Simulation summary

With r2SCAN with spin–orbit coupling, we obtain for high-pressure orthorhombic iron tetraphosphide (remark: The undoped crystal's own electrons and holes change the coefficient by 10 μV/K or more up to 10¹⁸ per cm³ at 900 K, and the second set's often at heavier doping and lower temperature too. Those values hang on the gap, and on giving electrons and holes the same relaxation time. r2SCAN usually makes a gap too narrow. HSE06 gives these bands a gap of 1.81 eV) an intrinsic electrical conductivity divided by the relaxation time at 600 K of 0.00026 ×10¹⁸ per Ω m s and an intrinsic electrical conductivity divided by the relaxation time at 900 K of 0.018 ×10¹⁸ per Ω m s.
With r2SCAN+U, we obtain for monoclinic Fe₃OF₅ (C2/m, #12) an E_form of -2.38 eV per atom.
With r2SCAN, we obtain for tetragonal LaAgAuAl₂ intermetallic (I4̄m2, #119) a Re ε_r at 633 nm wavelength of -3.2 and an imaginary permittivity ε″ at 633 nm of 12.
With r2SCAN+rVV10, we obtain for rhombohedral Sr₂AuP (strontium gold phosphide) (R3m, #160) an E_above_hull of 128 meV atom⁻¹, a cohesive energy E_c of 3.78 eV per atom, a calculated density of 5.37 g/cm^3 and a ΔH_f (incl. SOC) of -0.939 eV per atom.
Calculations on an Ag-on-In antisite (Ag_In) in chalcopyrite silver indium sulfide with r2SCAN with HSE06 band edges (remark: further charges may be stable) yield a number of unpaired electrons in the +1 charge state of 1, a number of unpaired electrons in the -1 charge state of 1 and a number of unpaired electrons in the -2 charge state of 0.00.
With r2SCAN+rVV10 with HSE06 band edges, we obtain for Rh(001)/tetragonal zirconia-structured HfO₂(101) an electron injection barrier of 2.88 eV.
With r2SCAN+rVV10, we obtain for monoclinic RbTlMgCl₄ (rubidium thallium magnesium chloride) (P2₁/m, #11) an electron effective mass m* of 0.80 m₀.
With r2SCAN, we obtain for monoclinic YCm₃(PO₄)₄ (Cm, #8) a nearest-neighbour P–O distance of 1.54 Å, a nearest-neighbour Y–O distance of 2.34 Å and a nearest-neighbour distance d(Cm–O) of 2.37 Å.
With HSE06, we obtain for orthorhombic InAsSe₃ (Cmc2₁, #36) a calculated band gap of 1.22 eV.
Calculations on amorphous Sn69Mg21In10 oxide with r2SCAN+rVV10 (remark: a learned potential made the glass) yield a mass density (ρ) of 6.111 g/cm^3, a tensile modulus of 130 GPa, an average cation coordination number of 5.71, a bond length averaged over all bonds of 2.076 Å and a formation energy per atom (E_form) of -1.94 eV per atom.
With r2SCAN+U+rVV10, we obtain for monoclinic KHgMnCl₅ (potassium mercury manganese chloride) (C2/c, #15) a conduction-band effective mass at 16° from the c axis of 0.55 m₀, a conduction-band effective mass along b of 0.86 m₀ and an effective mass of electrons at an angle of 16° to the normal of the (100) plane of 0.93 m₀.
With r2SCAN, we obtain for NbO(PO4) (Pnma) a main component V_zz of the EFG tensor at Nb of -8.75 ×10²¹ V/m², a η_Q(Nb) of 0.13, a Nb NQCC (absolute value) of 67.7 MHz, a max. NQR freq. (Nb) of 11.3 MHz, a main component V_zz of the EFG tensor at P of 1.05 ×10²¹ V/m² and a η_Q(P) of 0.76.
With r2SCAN+SOC, we obtain for Ga2Se2Te (I41md) (-1% uniaxial strain along [001]) a strain energy of 0.376 meV atom⁻¹ and a uniaxial stress (tension positive) of -0.409 GPa.
Calculations on triclinic SrAs₂Se₄ (P1, #1) with r2SCAN+rVV10 yield a mean net atomic charge of Sr from Bader analysis of 1.53 e, a mean net atomic charge of As from Bader analysis of 0.52 e and a mean net atomic charge of Se from Bader analysis of -0.64 e.
Calculations on La4Fe3IrSi4 (P-4m2) with r2SCAN yield a max. atomic-sphere spin moment m_s of 2.38 μB.
In experiments on YCrO3 (Pnma), the bulk modulus is 208.4 GPa (synchrotron powder diffraction to 60 GPa). Calculations on YCrO3 (Pnma) with r2SCAN+U yield a bulk modulus B of 207 GPa.
Calculations on K2BeO2 (P21/c) with r2SCAN yield an E_form of -2.01 eV per atom.
Calculations on Cr incorporated on the Ti sublattice (Cr_Ti) (site 2 of 2) in triclinic Ti₂WMoC₃ (titanium tungsten molybdenum carbide) (P1, #1) (1/8 substitution) with PBEsol yield a N(E) within ~0.4 eV of E_F of 0.377 states/eV per atom.
With PET-OMAD-S (machine-learned potential), we obtain for tetragonal Hf₂PdAs₄ (hafnium palladium arsenide) (P4̄m2, #115) (+1.5% [110]/[001] shear strain) a strain energy of 0.778 meV atom⁻¹ and a stress in shear of 0.914 GPa.
Calculations on MgZnTi2O6 (R3) with a hybrid's calculation of manganese's light (HSE06 ΔSCF on r2SCAN+U's structure, scaled to measurement) yield a Mn²⁺ emission energy of 1.71 eV.
Calculations on tetragonal LaEuIr₂B₂N₂ (P4mm, #99) with r2SCAN yield a free-carrier plasma frequency of 3.44 eV, a root-mean-square Fermi velocity of 3.26 ×10⁵ m/s, an electrical resistivity times electron MFP of 18.5 ×10⁻¹⁶ Ω m², a lowest free-carrier plasma energy of 1.86 eV, a maximum plasma frequency of 4.00 eV and a resistivity–mean free path product along the best axis of 14.3 ×10⁻¹⁶ Ω m².
With HSE06, we obtain for W incorporated on the Nb sublattice (W_Nb) in tetragonal NbO(AsO₄) (P4/n, #85) a (+/0) defect level above the top of the valence band of 3.57 eV, a (+/0) defect level below the bottom of the conduction band of 1.26 eV, a (0/-) defect level above the top of the valence band of 4.00 eV and a (0/-) defect level below the bottom of the conduction band of 0.84 eV.
Experimentally, MgAl2O4 (Fd-3m) has an electronic permittivity of 3 (square of refractive index). Experimentally, MgAl2O4 (spinel, Fd-3m) has a refractive index of 1.718 (isotropic). Calculations on calcium titanate-type magnesium aluminate with PBEsol yield a lowest zone-center optical phonon frequency (negative if imaginary) of 112.1 1/cm, an average electronic part of the relative permittivity of 3.330 and a n_∞ (orientational average) of 1.825.
Calculations on the Ge–Ta complex (Ge_Zr–Ta_Zr) in baddeleyite (zirconia) with HSE06 yield a (2+/+) defect level above the top of the valence band of 0.31 eV, a (2+/+) defect level below the bottom of the conduction band of 4.89 eV, a (+/-) defect level above the top of the valence band of 3.58 eV and a (+/-) defect level below the bottom of the conduction band of 1.63 eV.
Calculations on Fe2RhO6 (P42/mnm) with r2SCAN+U yield a Re ε_r at 633 nm wavelength of 3.5 and an imaginary permittivity ε″ at 633 nm of 10.
Calculations on Rh2ZrSb (P63/mmc) with r2SCAN yield a reflectivity (450 nm) of 51 %, a reflectivity (550 nm) of 40 %, a reflectivity (633 nm) of 43 % and a reflectivity (650 nm) of 45 %.
With HSE06 with spin–orbit coupling, we obtain for Ga₀.₉₃₇₅In₀.₀₆₂₅N/Ga₀.₄₃₇₅Al₀.₅₆₂₅N, coherently strained to (0001)-oriented GaN (remark: this method failed a lab check: barrier for holes) a hole barrier from the first layer into the second layer of 0.429 eV.
With r2SCAN, we obtain for Li2Sr2Al(PO4)3 (P21/c) a main component V_zz of the EFG tensor at Al of -0.48 ×10²¹ V/m², a η_Q(Al) of 0.21, an Al NQCC (absolute value) of 1.69 MHz and a max. NQR freq. (Al) of 0.503 MHz.
With r2SCAN+rVV10, we obtain for K2TlPaSe4 (P2/m) an electron effective mass m* of 10.00 m₀.
Calculations on F-43m BeTe(110) on C2/m Sb2AsS2(20-1) with r2SCAN+rVV10 yield a work of separation W_sep of 0.265 J/m2, a minimum atom–atom distance between film and substrate of 3.48 Å and an interfacial dipole shift of -0.305 eV.
Calculations on Ba2Sn3Ge (Pmm2) with r2SCAN yield a main component V_zz of the EFG tensor at Ge of -7.14 ×10²¹ V/m², a η_Q(Ge) of 0.81, a Ge NQCC (absolute value) of 33.8 MHz and a max. NQR freq. (Ge) of 5.33 MHz.
Calculations on orthorhombic Ca₃IrCu intermetallic (Pmmn, #59) with r2SCAN (remark: metallic, and in good metals electrons carry most of the heat) yield a ratio of bulk modulus to shear modulus of 2.05, a longitudinal speed of sound of 3.53 km/s, a transverse sound velocity of 1.92 km/s, a mean acoustic wave velocity of 2.14 km/s, a Θ_D of 218 K and a minimum phonon thermal conductivity of 0.48 W/mK.